Computed values

CrZrTe₄ (chromium zirconium telluride) (P2/m, no. 10) by r2SCAN+rVV10 -> site moments (Cr) 3.03 μB
Sr5Ca3MnFe7O24 (Cm) by r2SCAN+U -> site moments (Mn) 2.82 μB
Fr4AmO4 (C2/m) by r2SCAN+rVV10 -> site moments (Am) 4.61 μB
La2CuNpS5 (Cmc21) by r²SCAN -> site moments (Np) 3.54 μB
NaFeVTe₃ (sodium iron vanadium telluride) (P2₁/m, no. 11) by r²SCAN -> site moments (Fe) 3.18 μB, site moments (V) -1.96 μB
MgInCr₄Se₈ (magnesium indium chromium selenide) (F4̄3m, no. 216) by r²SCAN -> site moments (Cr) 3.10 μB
Cs₃CeCu₂Br₉ (cesium cerium copper bromide) (P3̄m1, no. 164) by r2SCAN+rVV10 -> site moments (Ce) 0.83 μB, site moments (Cu) 0.25 μB
Rb₄Ce₃PuTe₈ (rubidium cerium plutonium telluride) (R3̄m, no. 166) by r2SCAN+rVV10 -> site moments (Pu) 4.98 μB
orthorhombic MnCoSi by r²SCAN -> site moments (Mn) 3.36 μB, site moments (Co) 0.83 μB, site moments (Si) -0.10 μB; vs measured: ordered moment 2.2 μB (powder, for Mn, neutron diffraction), ordered moment 0.4 μB (for Co, 4.2 K, neutron diffraction)
Fe-Ni compound Fe₃Ni (I4/mmm, no. 139) by r²SCAN -> site moments (Ni) 0.84 μB
MnFeO₄ (manganese iron oxide) (P2/c, no. 13) by r2SCAN+U -> site moments (Mn) 2.70 μB, site moments (Fe) 3.54 μB
Cu₃Ti₄O₁₂ (copper titanium oxide) (Im3̄, no. 204) by r²SCAN -> site moments (Cu) 0.22 μB, site moments (Ti) 0.04 μB